Calculated properties

| formula | space group | system | method | remark | result | experiment |
|---|---|---|---|---|---|---|
| cubic RhPtZn2 intermetallic | Fm-3m, #225 | - | r²SCAN | - | small-sphere absorption in water over the 400–700 nm range 17 μm²/μm³; small-sphere absorption in water over the 700–1350 nm range 6.4 μm²/μm³ | - |
| orthorhombic Ge24Se5 | Imm2, #44 | - | r²SCAN | - | formation energy per atom -0.05 eV per atom | - |
| Fe2Pd6Ag | C2/m | - | r²SCAN | metallic, and in good metals electrons carry most of the heat | ratio of bulk modulus to shear modulus 3.21; longitudinal sound velocity vL 4.68 km s⁻¹; vt 2.20 km s⁻¹; Debye-averaged speed of sound 2.47 km s⁻¹; Debye characteristic temperature 300 K; amorphous limit of the lattice thermal conductivity 0.84 W m⁻¹ K⁻¹ | - |
| Sc2NiGa | P4/mmm | - | MACE-MPA-0 (machine-learned potential) | - | Voigt–Reuss–Hill shear modulus 41.96 GPa; Young's modulus (Voigt–Reuss–Hill average) 108.0 GPa; elastic stiffness constant C11 130.8 GPa; elastic stiffness constant C12 64.07 GPa; elastic stiffness constant C13 64.21 GPa; elastic stiffness constant C33 113.1 GPa | - |
| triclinic strontium bismuth vanadium oxide SrBiVO5 | P-1, #2 | - | r²SCAN | - | electron m* at 24° relative to [101] 1.9 m₀; electron m* at 22° relative to [110] 4.1 m₀; electron m* at 14° relative to [1−1−1] 9.7 m₀ | - |
| monoclinic C9H8ClCoN3O3 | Cc, #9 | - | r²SCAN+rVV10 | - | second-order elastic constant C46 7.6 GPa | - |
| monoclinic aluminum hafnium zirconium nitride Al4HfZrN4 | P2/m, #10 | - | HSE06+D3(BJ) | - | isotropic aggregate VS 4.489 km s⁻¹; Debye characteristic temperature from elastic data 664.8 K | - |
| orthorhombic Br2FLa2N | Ibam, #72 | point defect Zr_La | r²SCAN with HSE06 band edges | further charges may be stable | ZPL position for hole capture by a center of charge 0 3.01 eV; reorganization energy for hole capture by the q = 0 defect 0.83 eV; average phonon energy for hole capture in charge state 0 49 meV; crossing-point barrier for nonradiative multiphonon hole capture by the center in charge state 0 1.42 eV; luminescence peak if a centre of charge 0 captures a hole radiatively 2.17 eV; full width at half maximum of the emission band at 300 K for hole capture at charge 0 0.55 eV | - |
| AgGaTe2(101) with a Bi3Se4(0001) overlayer | - | - | r²SCAN+rVV10 | this method failed a lab check: work of separation | work per unit area to separate the interface into two free surfaces 0.23 J/m2 | - |
| monoclinic C14H13N3O3 | Cc, #9 | - | r²SCAN+rVV10 | - | mean atoms-in-molecules (AIM) basin volume for C 9.5 Å³; mean atoms-in-molecules (AIM) basin volume for H 5.6 Å³; mean atoms-in-molecules (AIM) basin volume for O 15.9 Å³; mean atoms-in-molecules (AIM) basin volume for N 14.1 Å³ | - |
| tetragonal yttrium pyrogermanate | - | - | r²SCAN | signs depend on the cell's orientation | lattice-mediated part of the Pockels coefficient r41 -0.03 pm/V | - |
| orthorhombic ordered W0.75Mo0.25 | Immm, #71 | - | r²SCAN | - | L* value 80; a* coordinate in CIELAB color space -2; CIE b* 3; colour coordinate C* (CIELAB) 3 | - |
| monoclinic CaGeS4Sr | P21/m, #11 | electron transport | r²SCAN+SOC | - | thermopower at 600 K for a doping level of 1e+18 cm⁻³ -641 μV K⁻¹; thermopower at 600 K for a doping level of 1e+19 cm⁻³ -444 μV K⁻¹; thermopower at 600 K for a doping level of 1e+20 cm⁻³ -260 μV K⁻¹; thermopower at 600 K for a doping level of 1e+21 cm⁻³ -116 μV K⁻¹ | - |
| EuSi2O2N2 | P1 | - | r²SCAN | - | mean atoms-in-molecules (AIM) basin volume for Eu 19.3 Å³; mean atoms-in-molecules (AIM) basin volume for Si 3.0 Å³; mean atoms-in-molecules (AIM) basin volume for O 16.2 Å³; mean atoms-in-molecules (AIM) basin volume for N 16.2 Å³ | - |
| Rb2Mn(SO4)2·6H2O | P21/c | (010) surface, ending in O over H, from the bulk band edges | HSE06 | - | CBM depth below vacuum 1.00 eV | - |
| monoclinic lanthanum lutetium niobium oxide LaLuNb2O8 | Cm, #8 | (001) plane strained biaxially by -2% | GGA-PBEsol | without LO-TO splitting | highest optical phonon frequency at Γ 847 cm^-1 | - |
| tetragonal AsCu3O4 | I-42m, #121 | - | r²SCAN+SOC | The undoped crystal's own electrons and holes change the coefficient by 10 μV/K or more up to 10²¹ per cm³ at 300 K, up to 10²¹ at 600 K and up to 10²¹ at 900 K, and the second set's often at heavier doping and lower temperature too. Those values, of which some even have their sign reversed, hang on the overlap, and on giving electrons and holes the same relaxation time. r2SCAN can close a real gap. HSE06 gives these bands a gap of 0.39 eV | intrinsic conductivity normalised by the relaxation time τ at 300 K 18 ×10¹⁸ per Ω m s; intrinsic conductivity normalised by the relaxation time τ at 600 K 27 ×10¹⁸ per Ω m s; intrinsic conductivity normalised by the relaxation time τ at 900 K 37 ×10¹⁸ per Ω m s | - |
| monoclinic yttrium scandium sulfide Y3Sc2S7 | C2/m, #12 | - | r²SCAN | - | real part of the dielectric constant at a wavelength of 633 nm 5.1; ε″(633 nm) 0.62 | - |
| monoclinic BrInPbSe2 | P21/m, #11 | - | r²SCAN+rVV10 | - | main component Vzz of the EFG tensor at Br 28.4 ×10²¹ V/m²; EFG asymmetry parameter η at the Br site 0.23; magnitude of the Br quadrupole coupling constant 212 MHz; highest nuclear quadrupole resonance frequency of bromine 107 MHz | - |
| NbW3Ni4Ge4 | Pm | - | vdW-DF-C09 | - | DOS within ~0.4 eV of EF 0.475 states/eV per atom | - |
| tetragonal TaAl2 intermetallic | P4/nmm, #129 | - | HSE06 | - | DOS within ~0.2 eV of EF 0.688 states/eV per atom | - |
| triclinic AlCu11GdNb3O16 (001) surface | P1, #1 | - | r²SCAN | may be polar | E_surf 0.76 J/m2 | - |
| orthorhombic C10H8CdCl2N2 | Pban, #50 | electron transport | HSE06+SOC | The electrons are so heavy that they may hop rather than move in bands, which the calculation assumes | maximum PF/τ at 300 K 6.5 ×10¹⁰ W/(m K² s); maximum PF/τ at 600 K 9.2 ×10¹⁰ W/(m K² s); maximum PF/τ at 900 K 10 ×10¹⁰ W/(m K² s) | - |
| orthorhombic Hf5Fe6Al intermetallic | Immm, #71 | - | r²SCAN | - | small-sphere absorption in water over the 400–700 nm range 8.9 μm²/μm³; small-sphere absorption in water over the 700–1350 nm range 3.2 μm²/μm³ | - |
| Sc2Rh4Pt2B | I4/mmm | - | r²SCAN | - | real part of the dielectric constant at a wavelength of 633 nm 13; ε″(633 nm) 27 | - |
| CuN3 | I41/a | - | LAK | - | formation energy per atom 0.52 eV per atom | formation enthalpy 281.3 kJ/mol (thermochemical measurement) |
| Fm-3m Ag(111) on F-43m AlP(111)A | - | - | r²SCAN+rVV10 | this method failed a lab check: work of separation | work per unit area to separate the interface into two free surfaces 1.23 J/m2 | - |
| orthorhombic ordered Hg0.5Zn0.5Te | Pmc21, #26 | - | r²SCAN+rVV10 | - | B0 47 GPa | - |
| rhombohedral manganese lead oxide MnPb3O8 | R-3m, #166 | - | rev-vdW-DF2 | - | reflectance (589 nm) 30.75 %; index of refraction at 589 nm 3.270; k at 589 nm 0.810; index of refraction at 193 nm 1.751; k at 193 nm 1.136 | - |
| amorphous Ge2Sb2Se4Te | - | - | r²SCAN+rVV10 | a learned potential made the glass; this method failed its lab check; its conductivities tend to be low | Allen-Feldman thermal conductivity at 600 K 0.146 W m⁻¹ K⁻¹ | - |
| orthorhombic iron ruthenium oxide FeRu3O6 | Cmmm, #65 | - | r²SCAN+U | - | ωp 3.09 eV; r.m.s. Fermi speed 3.53 ×10⁵ m/s; ρλ 21.3 ×10⁻¹⁶ Ω m²; min. plasma freq. 2.31 eV; max. plasma freq. 4.15 eV; product of resistivity and electron mean free path along the most favourable axis 13.4 ×10⁻¹⁶ Ω m² | - |
| tetragonal europium fluorochloride (EuClF) | P4/nmm, #129 | - | r²SCAN | - | E_VBM − E_VBM(opposite spin) 4.95 eV; energy of the other spin channel's band edge above the conduction band minimum 0.32 eV | - |